Simulation summary

Crystal	Symmetry	Case	Functional	V/N [A^3/atom]	experiment
alpha-GeTe	R3m	+1.6% equibiaxial strain in (0001)	MACE-MPA-0 (machine-learned potential)	29.0	unstrained GeTe (Fm-3m): volume = 27.27 Å³/atom (diffraction)